Calculated properties

1. Nb6Ta5Zr [#71]: r2SCAN ħω_p (intraband, unscreened) 6.76 eV, minimum principal-axis bare plasma energy ħω_p,min 6.04 eV, energy of the lowest plasmon mode 13.60 eV, plasmonic figure of merit −ε′/ε″ at 633 nm 0.52, total solar absorptance of an opaque surface 31 %, T_vis of a 10 nm film 36 %
2. Ta4As3 [C2/m]: r²SCAN+rVV10, for the best-conducting or the mean polarisation (remark: above a zero of ε1 at 1.87 eV that is too damped to count) energy of the lowest-lying plasmon mode for the most conducting or the mean polarization 20.80 eV
3. HgC4N2H4Cl2 [C2/m]: r²SCAN+rVV10 5d orbital population per Hg atom (occupied states) 10, DOS-weighted average of E − E_VBM over occupied Hg 5d states -5.16 eV, 2p orbital population per C atom (occupied states) 2.7, DOS-weighted average of E − E_VBM over occupied C 2p states -5.80 eV, 2p orbital population per N atom (occupied states) 3.6, DOS-weighted average of E − E_VBM over occupied N 2p states -5.09 eV
4. 2H delafossite copper(I) aluminate, (10-10) face: r2SCAN valence band maximum below the vacuum level 4.82 eV
5. Mo2MnMgN4 [#13]: r2SCAN maximum phonon wavenumber 770 cm⁻¹, average phonon wavenumber 416 cm⁻¹, Debye temperature from the mean phonon frequency 798 K, largest gap in the vibrational density of states (VDOS) 0 cm⁻¹, phonon zero-point energy E_ZP 77.4 meV atom⁻¹, specific heat at constant volume at 298 K 0.433 J/g·K
6. zirconium(IV) sulfide [#227]: PBEsol average volume per atom 22.8 Å³ per atom
7. HgNaAsO4 [#63]: r2SCAN average volume per atom 14.1 Å³ per atom
8. PaSc3Rb3Te8 [#166]: r²SCAN+rVV10 5s orbital population per Te atom (occupied states) 1.8, DOS-weighted average of E − E_VBM over occupied Te 5s states -10.96 eV, 5p orbital population per Te atom (occupied states) 4.7, DOS-weighted average of E − E_VBM over occupied Te 5p states -2.58 eV
9. Al5Ru6Mo [#71], (001) face, thickness t = 6.3 Å: PET-OMAD-S (machine-learned potential) surface energy per unit area 2.39 J/m^2
10. In2Cu9Zr [#166]: r2SCAN (remark: metallic, and in good metals electrons carry most of the heat) K/G 2.93, longitudinal wave velocity 4.72 km/s, transverse acoustic velocity 2.29 km/s, mean acoustic wave velocity 2.57 km/s, Debye temperature (Θ_D) 317 K, κ_L,min 0.89 W/mK
11. Mo2WO6 [#136], at T = 600 K: r²SCAN+U lattice thermal conductivity 12 W/mK, lattice thermal conductivity κ_pure of isotopically pure material 12 W/mK, phonon thermal conductivity κ_ph in grains of size 100 nm 7.5 W/mK, lattice contribution to the thermal diffusivity 3.6 mm²/s, heat capacity at constant volume (C_v) 3.21 MJ/(m³ K), anharmonic linewidth/frequency (heat-capacity-weighted, %) 2.1
12. amorphous Si0.91B0.09OxNy (N/(N+O) = 0.24): r²SCAN+rVV10 (remark: a learned potential made the glass) mass density 2.402 g/cc, elastic modulus 90.322 GPa, average cation coordination number 3.873, mean nearest-neighbour bond distance 1.641 Å, formation energy -2.367 eV/atom
13. ordered Ba0.5Sr0.5Te [#160]: PBEsol ΔH_f -1.70 eV/atom
14. vanadium(IV) telluride [#12]: r²SCAN+rVV10 ρλ figure of merit along the worst transport axis 49.2 ×10⁻¹⁶ Ω m², spin polarization of the current -21 %
15. GaAg2Ca3 [#123]: PET-OMat-S (machine-learned potential) bulk elastic modulus 37 GPa
16. PuLiKS3 [#63]: HSE06 calculated energy gap 1.55 eV
17. LiInW2O8 [C2/c], (110) surface, ending in O over O, from the bulk band edges: HSE06 surface electron affinity χ 5.09 eV
18. CaBe2Ge2 [P4/nmm]: r2SCAN small-sphere absorption in water over the 400–700 nm range 12 μm²/μm³, small-sphere absorption in water over the 700–1350 nm range 6.5 μm²/μm³
19. C23H30O9 [#1]: HSE06 calculated minimum vertical gap between the valence and conduction bands 5.02 eV, calculated band-gap energy (incl. SOC) 4.99 eV
20. Zn2Mg2SrGe2 [#166]: r2SCAN Mg quadrupolar coupling magnitude 0.504 MHz, highest-frequency Mg NQR line 0.151 MHz, electric field gradient V_zz at Zn -1.05 ×10²¹ V/m², Zn-site field-gradient asymmetry parameter 0.00, Zn quadrupolar coupling magnitude 3.11 MHz, highest-frequency Zn NQR line 0.932 MHz
21. La2ONBr [#12]: r2SCAN calculated energy gap 2.51 eV
22. AgInS2O8 [#12], C replacing O, 4i position, fractional coordinates 0.25, 0, 0.44: r²SCAN with HSE06 band edges trap level E_t − E_v (-/2-) 3.27 eV, trap depth E_c − E_t (-/2-) 1.04 eV
23. Ir3Sc [#139]: r2SCAN ρλ figure of merit along the worst transport axis 25.0 ×10⁻¹⁶ Ω m²
24. C40 niobium disilicide: r2SCAN plasma frequency ω_p 3.44 eV, √⟨v_F²⟩ 4.46 ×10⁵ m/s, ρλ 20.2 ×10⁻¹⁶ Ω m², smallest principal plasma frequency 3.11 eV, maximum plasma energy ħω_p 4.02 eV, electrical resistivity times electron mean free path (ρ·λ) for transport along the best axis 19.9 ×10⁻¹⁶ Ω m²; vs measured: plasma energy 2.3 eV (Drude fit to optical constants)
25. MgZrPt2Zn2 [P-3m1]: r2SCAN density of states at the Fermi level 0.53 per eV per atom
26. AuAlS2 [C2/c], (001) surface, 11.7 Å film: PBEsol valence band maximum below the vacuum level 5.61 eV
27. Mg3Yb4H14 [#189], hole carriers: r²SCAN+SOC (remark: The undoped crystal's own electrons and holes change the coefficient by 10 μV/K or more up to 10¹⁹ per cm³ at 300 K, up to 10²¹ at 600 K and up to 10²¹ at 900 K, and the second set's often at heavier doping and lower temperature too. Those values, of which some even have their sign reversed, hang on the gap, and on giving electrons and holes the same relaxation time. r2SCAN usually makes a gap too narrow. HSE06 gives these bands a gap of 1.83 eV; The holes are so heavy that they may hop rather than move in bands, which the calculation assumes) S at carrier concentration 1e+18 cm⁻³ and T = 300 K -688 uV/K, S at carrier concentration 1e+19 cm⁻³ and T = 300 K 195 uV/K, S at carrier concentration 1e+20 cm⁻³ and T = 300 K 503 uV/K, S at carrier concentration 1e+21 cm⁻³ and T = 300 K 312 uV/K
28. Cu(100) on top of WP2(010): r²SCAN+rVV10 work of separation per unit area 2.31 J/m^2, shortest nearest-neighbour distance across the interface 2.21 Å, V_CPD -0.422 eV
29. ZrNaRbCl6 [#163]: r²SCAN+rVV10 4p orbital population per Rb atom (occupied states) 6.0, DOS-weighted average of E − E_VBM over occupied Rb 4p states -8.07 eV, 4d orbital population per Zr atom (occupied states) 2.3, 3p orbital population per Cl atom (occupied states) 5.5, DOS-weighted average of E − E_VBM over occupied Cl 3p states -1.03 eV
30. Sr(IO3)2·H2O [#14]: r²SCAN0 (remark: without LO-TO splitting) top zone-centre optical mode 3787 cm⁻¹
31. HfLi2P2 [#164]: BEEF-vdW (remark: doubtful: the pseudopotential, basis or grid may have caused an error; without LO-TO splitting) top zone-centre optical mode 371 cm⁻¹
32. MoNi4 on AlSb(001): r²SCAN with HSE06 band edges (remark: this method failed its lab check) φ_Bn 1.01 eV, φ_Bp 0.57 eV